orthorhombic Li₂MnCl₄ (Imma) was studied in r²SCAN+U, where its maximum local magnetic moment equals 4.49 μ_B, its saturation magnetization equals 0.00 T and its FM stabilisation energy against the most favourable competing order equals -1 meV per magnetic atom.
Within r2SCAN, monoclinic Ti₃Se₄ (C2/m) (remark: the magnetic order is undecided) is found to have a maximum local magnetic moment of 0.77 μ_B, a saturation magnetization of 0.00 T and a magnitude of the spin polarization at the Fermi level of 0.0 %.
Within r²SCAN+rVV10, monoclinic KMnS₂ (C2/c) is found to have a maximum local magnetic moment of 3.26 μ_B, a saturation magnetization of 0.00 T and a FM stabilisation energy against the most favourable competing order of -159 meV per magnetic atom.
Within r2SCAN, orthorhombic Mg₂VO₃ (Imm2) is found to have a maximum local magnetic moment of 2.07 μ_B, a saturation magnetization of 0.00 T and a FM stabilisation energy against the most favourable competing order of -393 meV per magnetic atom.
In the lab, Ca2MnO4 (I4/mmm) shows an ordered moment of 2 μB (tetragonal, for Mn, 4.2 K). tetragonal Ca₂MnO₄ (I4/mmm) was studied in r²SCAN+U, where its maximum local magnetic moment equals 2.47 μ_B, its saturation magnetization equals 0.00 T and its FM stabilisation energy against the most favourable competing order equals -70 meV per magnetic atom.
Within r2SCAN, rhombohedral RbGdSe₂ (R3̄m) is found to have a maximum local magnetic moment of 6.99 μ_B, a saturation magnetization of 0.00 T and a FM stabilisation energy against the most favourable competing order of -2 meV per magnetic atom.
Within r2SCAN, orthorhombic Gd₃FeO₆ (Cmc2₁) is found to have a maximum local magnetic moment of 6.85 μ_B, a saturation magnetization of 1.34 T and a FM stabilisation energy against the most favourable competing order of -15 meV per magnetic atom.
Within r2SCAN, orthorhombic IrOsO₄ (Cmmm) is found to have a maximum local magnetic moment of 0.25 μ_B, a saturation magnetization of 0.00 T, a magnitude of the spin polarization at the Fermi level of 0.0 % and a FM stabilisation energy against the most favourable competing order of -9.7 meV per magnetic atom.
In experiments on SrCoO2.5 (Ima2), the ordered moment is 3.12 μB (for Co, give or take 0.13, the larger of two, on the octahedral site, at 10 K, by neutron diffraction, on a powder). orthorhombic Sr₂Co₂O₅ (Amm2) was studied in r²SCAN+U, where its maximum local magnetic moment equals 2.76 μ_B, its saturation magnetization equals 0.10 T and its FM stabilisation energy against the most favourable competing order equals -54 meV per magnetic atom.
tetragonal NiFeO₂ (I4₁/amd) was studied in r²SCAN+U, where its maximum local magnetic moment equals 3.37 μ_B, its saturation magnetization equals 0.60 T and its FM stabilisation energy against the most favourable competing order equals -76 meV per magnetic atom.
Within r²SCAN+rVV10, Li2ReI6 (P-62m) is found to have a maximum local magnetic moment of 1.55 μ_B and a saturation magnetization of 0.00 T.
Within r2SCAN, orthorhombic Na₄AgHgF₈ (Cmmm) is found to have a maximum local magnetic moment of 0.52 μ_B, a saturation magnetization of 0.00 T and a FM stabilisation energy against the most favourable competing order of -23 meV per magnetic atom.
orthorhombic CsYMnTe₃ (Cmcm) was studied in r²SCAN+rVV10, where its maximum local magnetic moment equals 4.26 μ_B, its saturation magnetization equals 0.00 T and its FM stabilisation energy against the most favourable competing order equals -59 meV per magnetic atom.
Experimentally, CrN (NaCl type) has an ordered moment of 2.4 μB (for Cr, low temperature, neutron diffraction). hexagonal CrN (P6₃/mmc) was studied in r2SCAN, where its maximum local magnetic moment equals 2.19 μ_B, its saturation magnetization equals 0.00 T and its FM stabilisation energy against the most favourable competing order equals -422 meV per magnetic atom.
Within r2SCAN, cubic Rb₂MnCl₆ (Fm3̄m) is found to have a maximum local magnetic moment of 2.92 μ_B, a saturation magnetization of 0.00 T and a FM stabilisation energy against the most favourable competing order of -3 meV per magnetic atom.
Within r²SCAN+rVV10, orthorhombic FeTa₄Te₄ (Ibam) is found to have a maximum local magnetic moment of 1.41 μ_B, a saturation magnetization of 0.00 T, a magnitude of the spin polarization at the Fermi level of 0.0 % and a FM stabilisation energy against the most favourable competing order of -14 meV per magnetic atom.
Within r2SCAN, hexagonal Ca₂ReOs₃ (P6₃/mmc) (remark: the magnetic order is undecided) is found to have a maximum local magnetic moment of 0.22 μ_B, a saturation magnetization of 0.08 T, a magnitude of the spin polarization at the Fermi level of 13 % and a FM stabilisation energy against the most favourable competing order of 1.8 meV per magnetic atom.
Within r2SCAN, LaTa2O6 (Pmma) (remark: the magnetic order is undecided) is found to have a maximum local magnetic moment of 0.05 μ_B, a saturation magnetization of 0.03 T, a magnitude of the spin polarization at the Fermi level of 28 % and a FM stabilisation energy against the most favourable competing order of 0.0 meV per magnetic atom.
Within PBE, cubic Ba₂FeUO₆ (Fm3̄m) is found to have a maximum local magnetic moment of 3.47 μ_B, a saturation magnetization of 0.37 T, a magnitude of the spin polarization at the Fermi level of 34 % and a FM stabilisation energy against the most favourable competing order of 10 meV per magnetic atom.
cubic GdMgCu₄ (F4̄3m) was studied in r2SCAN, where its maximum local magnetic moment equals 7.12 μ_B, its saturation magnetization equals 0.00 T, its magnitude of the spin polarization at the Fermi level equals 0.0 % and its FM stabilisation energy against the most favourable competing order equals -22 meV per magnetic atom.
Experiment gives FeF2 (amorphous) a saturation moment per atom of 1.3 μB (film, approximate; saturated at high field, below 21 K, magnetization). Experiment gives FeF2 (rutile, P42/mnm) an ordered moment of 3.93 μB (single crystal, for Fe, high-energy nonresonant magnetic x-ray diffraction). monoclinic FeF₂ (C2/m) was studied in r²SCAN+U, where its maximum local magnetic moment equals 3.46 μ_B, its saturation magnetization equals 0.43 T and its FM stabilisation energy against the most favourable competing order equals -21 meV per magnetic atom.
Within r2SCAN, monoclinic MnHfN₂ (P2/c) is found to have a maximum local magnetic moment of 4.08 μ_B, a saturation magnetization of 0.00 T and a FM stabilisation energy against the most favourable competing order of -87 meV per magnetic atom.
Experiment gives Rh2NiGe (Fm-3m) a saturation moment per atom of 0.1425 μB (4.2 K, magnetization). Within r2SCAN, cubic Rh₂NiGe (Fm3̄m) is found to have a maximum local magnetic moment of 0.83 μ_B, a saturation magnetization of 0.28 T, a magnitude of the spin polarization at the Fermi level of 85 % and a FM stabilisation energy against the most favourable competing order of 16 meV per magnetic atom.
Within PBE, monoclinic WMn₃B₄ (Cm) is found to have a maximum local magnetic moment of 1.61 μ_B, a saturation magnetization of 0.00 T, a magnitude of the spin polarization at the Fermi level of 0.0 % and a FM stabilisation energy against the most favourable competing order of -10 meV per magnetic atom.